| compound | space group | case | method | remark | result | experiment |
|---|---|---|---|---|---|---|
| Ce$_2$Ni$_3$ZnSi$_4$ | No. 115 | - | r²SCAN | - | first-neighbor distance r(Ni–Si) 2.32 angstrom; first-neighbor distance r(Zn–Si) 2.43 angstrom; first-neighbor distance r(Ce–Si) 3.07 angstrom | - |
| Y$_4$CoAl | No. 15 | - | r²SCAN | - | Y 4d partial density of states at the Fermi level per eV per Y atom 0.75; Co 3d partial density of states at the Fermi level per eV per Co atom 0.42; Al 3p partial density of states at the Fermi level per eV per Al atom 0.47 | - |
| MnCoSb | No. 129 | - | r²SCAN | - | saturation magnetisation μ_0M_s 1.18 T; spin polarisation at the Fermi level 36 % | MnCoSb (Fm-3m): saturation moment per atom 1.333 μB (magnetization) |
| Sc$_8$CN$_3$S$_4$ | No. 166 | - | r²SCAN | - | reflectance at a wavelength of 450 nm 27 %; reflectance at a wavelength of 550 nm 22 %; reflectance at a wavelength of 633 nm 17 %; reflectance at a wavelength of 650 nm 17 % | - |
| glassy Sn$_{0.54}$Ga$_{0.23}$In$_{0.14}$Zn$_{0.09}$O$_{1.72}$ | - | - | r2SCAN+rVV10 | a learned potential made the glass | dens. 6.37 g/cm3 | - |
| MnNiS$_2$ | No. 166 | - | HSE06 | - | calculated E$_g$ 0.00 eV | - |
| cubic BP(110) on a t-HfO$_2$(100) substrate | - | - | r2SCAN+rVV10 with HSE06 band edges | - | valence band offset of BP with respect to HfO$_2$ 3.81 eV; conduction band offset of BP with respect to HfO$_2$ -0.54 eV | - |
| Sr$_3$Ir$_2$Ga$_3$ | No. 63 | - | r²SCAN | - | free-carrier plasma frequency 2.66 eV; rms Fermi velocity ⟨v_F²⟩^(1/2) 3.23 ×10⁵ m/s; ρ$_{0λ}$ product 26.4 ×10⁻¹⁶ Ω m²; ħω_p,min 1.45 eV; maximum plasma frequency 3.24 eV; product of resistivity and electron mean free path along the most favourable axis 18.0 ×10⁻¹⁶ Ω m² | - |
| Al$_4$O$_5$ | No. 166 | - | r²SCAN | - | mass per unit volume 2.95 g/cm3; ΔE vs. competing phases 305 meV/atom; E$_{coh}$ per atom 5.93 eV per atom; DOS at E$_F$ 0.00 per eV per atom | - |
| Zn3SSe2 | Cc | (010) surface, 11.8 Å film | PBEsol | - | calculated direct band gap 1.862 eV | - |
| LiLa$_2$RuO$_6$ | No. 14 | - | HSE06 | - | calculated minimum direct band gap 2.64 eV | - |
| Mg2Rh5PtB2 | P4/mbm | - | r²SCAN | - | Rh 4d orbital occupancy per atom 8.4; barycentre of the filled part of the Rh 4d band referenced to the Fermi energy -2.85 eV; Pt 5d orbital occupancy per atom 8.9; barycentre of the filled part of the Pt 5d band referenced to the Fermi energy -3.33 eV; B 2p orbital occupancy per atom 2.4; barycentre of the filled part of the B 2p band referenced to the Fermi energy -4.69 eV | - |
| Mg2V3Mo6N12 | P-31m | (11-20) surface | PBEsol | - | vacuum work function 3.91 eV | - |
| Ni(SCN)2 | C2/m | - | HSE06 | - | calculated minimum direct band gap 3.29 eV | - |
| BaHSeBr | No. 186 | - | AM05 | - | lowest zone-center optical phonon frequency (negative if imaginary) 33.14 cm⁻¹ | - |
| ordered KBr$_{0.625}$Cl$_{0.375}$ | No. 166 | - | r2SCAN+rVV10 | - | V$_{zz}$ at the Cl nucleus 0.38 ×10²¹ V/m²; (V$_{xx}$ − V$_{yy}$)/V$_{zz}$ at the Cl site 0.93; size of the Cl NMR quadrupolar coupling C$_Q$ 0.757 MHz; frequency of the uppermost Cl NQR line 0.430 MHz | - |
| t-HfO$_2$(001) covered by body-centered cubic W(100) | - | - | r2SCAN+rVV10 | this method failed a lab check: work of separation | interface separation energy 2.80 J/m2 | - |
| LaRu$_4$Sb$_{12}$ | No. 204 | - | optB88-vdW | - | lattice parameter a 9.408 angstrom | a = 9.27 Å (filled skutterudite) |
| Cu$_2$Cr$_3$AsS$_8$ | No. 166 | - | r²SCAN | - | Cu atomic magnetic moment μ(Cu) -0.12 Bohr magnetons; Cr atomic magnetic moment μ(Cr) 2.66 Bohr magnetons | - |
| GeTeCl | P-1 | - | r2SCAN+rVV10 | - | conduction-band effective mass at 18° from the c axis 0.066 m_0; effective electron mass along a direction 16° from [010] 1.6 m_0; CB effective mass m$_e$* at 18° from the a* direction 3.1 m_0 | - |
| V$_3$Co$_2$PN | No. 123 | - | r2SCAN, harmonic | - | highest frequency in the r²SCAN phonon dispersion 639 cm⁻¹; minimum r2SCAN phonon frequency at cell-doubling zone-boundary points (negative if imaginary) 54 cm⁻¹; ratio of the frequencies just above and just below the lowest phonon gap in r2SCAN (1 for a gapless spectrum) 1.52; r2SCAN harmonic volumetric specific heat at 298 K 3.2 MJ/(m³·K) | - |
| cubic double perovskite Sr$_2$GaSbO$_6$ | - | - | r²SCAN | - | Sb 5p orbital occupancy per atom 1.1; band center ε_5p − E$_{VBM}$ of occupied Sb states -4.78 eV; O 2p orbital occupancy per atom 5.2; band center ε_2p − E$_{VBM}$ of occupied O states -2.12 eV | - |
| (010) CoIn$_2$ surface | No. 70 | film thickness 7.0 Å | PBEsol | - | total magnetic moment per atom 0.32 μB/atom | - |
| Dy$_3$SbO$_3$ | No. 12 | - | r²SCAN | - | formation energy from the elements -3.16 eV per atom | - |
| cubic boron monoarsenide | No. 216 | As–vacancy complex (As$_{B}$–V$_{B}$) | HSE06 | - | donor level (+/0) above E$_v$ 0.30 eV; donor level (+/0) below E$_c$ 1.53 eV; acceptor level (0/-) above E$_v$ 0.74 eV; acceptor level (0/-) below E$_c$ 1.09 eV | - |
| Li2H6PtO6 | P-3 | -0.75% biaxial strain in the (0001) plane | B1WC | - | calculated direct band gap 4.409 eV | - |
| In2Se5 | C2/m | - | r2SCAN+rVV10 | - | stiffness coefficient c$_{46}$ -2.4 GPa | - |
| CaMn3Sn4O12 | Im-3 | - | HSE06 | - | calculated minimum direct band gap 1.86 eV; calculated E$_{gap}$ with SO coupling 1.83 eV | - |
| La2IrSn8 | P4/mmm | - | r²SCAN | - | first-neighbor distance r(Ir–Sn) 2.81 angstrom; minimum Sn–Sn interatomic distance 2.99 angstrom; first-neighbor distance r(La–Sn) 3.34 angstrom | - |
| SrMoNiP$_2$ | No. 119 | - | r²SCAN | - | Re ε$_r$ at 633 nm wavelength 4.1; dielectric loss factor ε″ at 633 nm wavelength 14 | - |
| TiTaCr$_4$ | No. 216 | - | optPBE-vdW | - | average DOS within approximately ±0.4 eV of the Fermi level 0.817 states/eV per atom | - |
| FeTiNbO$_6$ | No. 102 | - | r2SCAN+U | - | mean Bader effective charge Q$_B$ of Fe 1.99 e; mean Bader effective charge Q$_B$ of Ti 2.43 e; mean Bader effective charge Q$_B$ of Nb 2.91 e; mean Bader effective charge Q$_B$ of O -1.22 e | - |